rhombohedral Cd4HgSe2Te3 in R3m, no. 160 by DFT-r2SCAN → atomic volume 33 A^3/atom
hexagonal Pt3Ta4 in P6/mmm, no. 191 by WC → atomic volume 17 A^3/atom
tetragonal AlIrLiNb in P-42m, no. 111, -0.8% biaxial strain in the (100) plane by DFT-PBEsol → atomic volume 14 A^3/atom
tetragonal Ca2Cu4Si3Zn in P-4m2, no. 115 by DFT-r2SCAN → atomic volume 16 A^3/atom
tetragonal Be2GeN4Si in I-4, no. 82 by r2SCAN+rVV10 → atomic volume 9 A^3/atom
ZnCu in P-6m2 by DFT-PBEsol → atomic volume 12 A^3/atom [experiment: ZnCu (Pm-3m): volume 12.77 Å³/atom (diffraction)]
hexagonal Ba2Cl6Sr in P-62m, no. 189 by DFT-r2SCAN → atomic volume 28 A^3/atom
Sc4Ge2Sb in I-42d by DFT-r2SCAN → atomic volume 21 A^3/atom
Ca3ZnO in Pm-3m by DFT (LDA) → atomic volume 21 A^3/atom
C5H4N2O3Se2 in P-1 by rVV10 → atomic volume 12 A^3/atom
monoclinic AsGa2In2P3 in Pm, no. 6, +0.75% biaxial strain in the (001) plane by r2SCAN+rVV10 → atomic volume 24 A^3/atom
HfRu2RhB in P4/mmm by DFT-r2SCAN → atomic volume 14 A^3/atom
delafossite ScCuO2 in R-3m, +0.5% biaxial strain in the (11-20) plane by DFT-HSE06 → atomic volume 13 A^3/atom [experiment: unstrained ScCuO2 (R-3m): volume 12.75 Å³/atom (diffraction)]
BeZnSi2P4 in I-4 by DFT-HSE06 → atomic volume 18 A^3/atom
hexagonal Bi2Ga in P6/mmm, no. 191 by r2SCAN+rVV10 → atomic volume 29 A^3/atom
rhombohedral Ca4SnZn3 in R-3m, no. 166 by DFT-r2SCAN → atomic volume 25 A^3/atom
monoclinic Na2Pb3Se6Th in C2/m, no. 12 by r2SCAN+rVV10 → atomic volume 28 A^3/atom
cubic Co6NbTa in Fm-3m, no. 225, +2% biaxial strain in the (110) plane by PET-OMat-S (machine-learned potential) → atomic volume 12 A^3/atom
YCuSnSe2S in Cc, +2.4% biaxial strain in the (100) plane by DFT-PBEsol → atomic volume 23 A^3/atom
Magnéli phase O17V9, -0.75% biaxial strain in the (001) plane by DFT-r2SCAN → atomic volume 10 A^3/atom [experiment: unstrained O17V9 (P-1): volume 9.96 Å³/atom (diffraction)]
tetragonal In2LaO6Y in P4/mmm, no. 123 by DFT-r2SCAN → atomic volume 14 A^3/atom
hexagonal AlCu2Zr in P6_3/mmc, no. 194 by DFT-r2SCAN → atomic volume 15 A^3/atom
cubic AlCl6Cs2Li in Fm-3m, no. 225 by DFT-PBEsol → atomic volume 25 A^3/atom
Sm2(CN2)3 in C2/m by DFT-r2SCAN → atomic volume 14 A^3/atom
orthorhombic B14CaFe in Imma, no. 74 by DFT-r2SCAN → atomic volume 8 A^3/atom
TlPbPuBr6 in P-31c by r2SCAN+U → atomic volume 40 A^3/atom
orthorhombic GaNOZn in Pmc2_1, no. 26 by DFT-r2SCAN → atomic volume 12 A^3/atom
monoclinic LiNaS3Th in P2_1/m, no. 11 by DFT-r2SCAN → atomic volume 23 A^3/atom
Rb2Mg7Mo12O32 in R-3m by DFT-r2SCAN → atomic volume 12 A^3/atom
Rb6O2Se in C2/m by r2SCAN+rVV10 → atomic volume 37 A^3/atom
tetragonal MnPZn in P4/nmm, no. 129 by MACE-MPA-0 (machine-learned potential) → atomic volume 13 A^3/atom
tetragonal GaIr2Li4Si in P-4m2, no. 115 by DFT-r2SCAN → atomic volume 13 A^3/atom